Calculated properties

## trigonal Y3SbSe2 (space group P-3m1)
r2SCAN+rVV10 results
electric field gradient (EFG) Vzz at antimony nuclei: 2.44 ×10²¹ V/m²
asymmetry parameter of the electric field gradient at Sb: 0.00
Sb NQCC (absolute value): 32.1 MHz
highest-frequency Sb NQR line: 9.62 MHz
electric field gradient (EFG) Vzz at selenium nuclei: -2.24 ×10²¹ V/m²
asymmetry parameter of the electric field gradient at Se: 0.00

## orthorhombic Ge3Si (space group Pmna)
DFT-r2SCAN results
magnetic moment per atom: 0.0 μB/atom

## BHSe (space group C2/m)
r2SCAN+rVV10 results
mean net atomic charge of B from Bader analysis: 1.27 e
mean net atomic charge of H from Bader analysis: -0.64 e
mean net atomic charge of Se from Bader analysis: -0.63 e

## double perovskite Ba2NiMoO6 (space group Fm-3m)
r2SCAN+U results
per-atom electron population of the occupied Ba(5p) states: 5.9
centroid of the occupied Ba 5p PDOS (E_VBM = 0): -10.13 eV
per-atom electron population of the occupied Ni(3d) states: 8.2
centroid of the occupied Ni 3d PDOS (E_VBM = 0): -2.56 eV
per-atom electron population of the occupied Mo(4d) states: 3.4
centroid of the occupied Mo 4d PDOS (E_VBM = 0): -3.91 eV

## monoclinic SiO2 (space group C2/m), (001) surface, terminated by a half layer of O, with 2 Si beneath, from the bulk band edges
DFT-r2SCAN results
surface electron affinity χ: 3.4 eV
expt.: SiO2 (amorphous): surface electron affinity = 0.9 eV (298 K)

## orthorhombic Hg3CdS2Se2 (space group Cmm2)
DFT-PBEsol results
G_VRH: 14.82 GPa
Hill Young's modulus EH: 40.83 GPa
νH: 0.378
polycrystalline longitudinal sound velocity: 3.241 km s⁻¹
transverse sound velocity vt of the polycrystalline aggregate: 1.436 km s⁻¹
θD from elastic constants: 160.7 K

## orthorhombic Ba2PtGa3 (space group Fmmm)
DFT-r2SCAN results
shortest Pt–Ga bond length: 2.51 Å
Ga–Ga nearest-neighbor distance: 2.52 Å
shortest Ba–Pt bond length: 3.37 Å
shortest Ba–Ga bond length: 3.48 Å

## NbCo6Al5 (space group Cmmm)
DFT-r2SCAN results
mean net atomic charge of Nb from Bader analysis: 1.04 e
mean net atomic charge of Co from Bader analysis: -1.74 e
mean net atomic charge of Al from Bader analysis: 1.88 e

## orthorhombic LiCN (space group Pnma), +3.6% [001]/[010] shear strain
DFT-HSE06 results
mean nearest-neighbor separation: 1.463 Å
shortest Li nearest-neighbour distance: 2.052 Å
longest Li–X distance (X = first-shell neighbor): 2.156 Å

## tetragonal Zr2MnSi2 (space group P4/mbm)
DFT-r2SCAN results
worst-axis ρ0λ: 29.8 ×10⁻¹⁶ Ω m²
transport spin polarization Pt: -7 %

## hexagonal Ga2TeSe (space group P-6m2)
rVV10 results
remark: without LO-TO splitting
ω_max(Γ): 275 1/cm

## Al2Mo3O12 (space group Pbcn), (100) surface
DFT-r2SCAN results
r²SCAN adsorption energy E_ads of molecularly adsorbed H2: -0.07 eV

## sphalerite ZnTe, complex of aluminum replacing zinc and the hydrogen interstitial
DFT-r2SCAN results
(+2/0) CTL above the VBM: 0.15 eV

## orthorhombic Cs2CdGe3Se8 (space group P2_12_12_1), geometry: r2SCAN-rVV10
r2SCAN+rVV10 with independent particles and HSE06's gap, where absorption reaches 1 per μm results
theoretical Eg^opt: 2.51 eV
expt.: band gap = 2.49 eV (orthorhombic)

## Ba2AgPuS5 (space group Cmc21)
r2SCAN+rVV10 results
magnetic moment at the Ag site: -0.07 μ_B
magnetic moment at the Pu site: 3.98 μ_B

## tetragonal La2MgSb4 (space group P-4m2)
r2SCAN+rVV10 results
remark: metallic, and in good metals electrons carry most of the heat
bulk modulus divided by modulus of rigidity: 1.84
longitudinal speed of sound: 3.95 km s⁻¹
transverse acoustic velocity: 2.22 km s⁻¹
mean sound velocity vm: 2.47 km s⁻¹
Debye temperature TD: 235 K
amorphous limit of the lattice thermal conductivity: 0.48 W m-1 K-1

## FeB-type HfSi, As as a dilute alloying solute
DFT-r2SCAN results
remark: it replaces Si
dissolution enthalpy under solute-saturated conditions: 1.03 eV
volume difference relative to the pure host: 2.2 Å³ per solute atom

## orthorhombic GdPt (space group Pnma)
DFT-PBEsol results
lattice parameter a: 7.047 Å
b-axis lattice constant: 4.470 Å
c: 5.557 Å
expt.: a = 7.088, b = 4.499, c = 5.591 Å (polycrystal, diffraction, on the paper's own axes)

## trigonal MoMnAlC (space group P-3m1)
DFT-r2SCAN results
per-atom electron population of the occupied Mo(4d) states: 5.2
molybdenum 4d band centre (filled states only, Fermi level at zero): -3.55 eV
per-atom electron population of the occupied Mn(3d) states: 5.6
manganese 3d band centre (filled states only, Fermi level at zero): -2.98 eV
per-atom electron population of the occupied Al(3p) states: 2.2
aluminum 3p band centre (filled states only, Fermi level at zero): -3.88 eV

## film of Ta2O5(100) on Na3Sb(10-10)
r2SCAN+rVV10 results
work of separation W_sep: 0.70 J/m^2
d_min (film–substrate): 2.18 Å
potential step due to the interface dipole: 1.84 eV

## monoclinic LiSrNp2O8 (space group C2/m)
DFT-r2SCAN results
magnitude of the Np spin magnetic moment with spin-orbit coupling: 0.38 μ_B
total spin moment (SOC included): 0.86 μB per formula unit

## orthorhombic SrO3 (space group Aea2)
DFT-r2SCAN results
m*h,b: 2.0 mₑ
mh* (∥ c): 2.3 mₑ
hole effective mass along [100]: 2.5 mₑ

## hexagonal Ba3CdRu2O9 (space group P6_3/mmc), 99Ru Mössbauer spectroscopy
DFT-r2SCAN results
δ(Ru) relative to metallic Ru: 0.06 mm/s
Ru quadrupole interaction eQV_zz: -0.01 mm/s
electric field gradient (EFG) Vzz at ruthenium nuclei: -0.081 ×10²¹ V/m²
asymmetry parameter of the electric field gradient at Ru: 0.00

## monoclinic C6H6CdCl2N4 (space group P2_1/c)
r2SCAN+rVV10 results
mean net atomic charge of Cd from Bader analysis: 1.25 e
mean net atomic charge of C from Bader analysis: 0.65 e
mean net atomic charge of N from Bader analysis: -1.31 e
mean net atomic charge of H from Bader analysis: 0.25 e
mean net atomic charge of Cl from Bader analysis: -0.69 e